When a neutral sulfur self-interstitial (S<sub>i</sub>) in MoSSe in P-6m2, no. 187 (24-atom simulation cell) is calculated with PBE+D2, the calculated max. energy gap near E<sub>F</sub> is 0.372 eV and the calculated energy gap between occupied and unoccupied states is 0.372 eV. In the lab, MoSSe (P3m1) shows an optical gap of 1.68 eV (film, 1 layer, photoluminescence).

We ran PBE on Zr<sub>2</sub>B<sub>2</sub>H<sub>3</sub> in R-3m, no. 166 and found that its ΔH<sub>f</sub> is -0.56 eV per atom.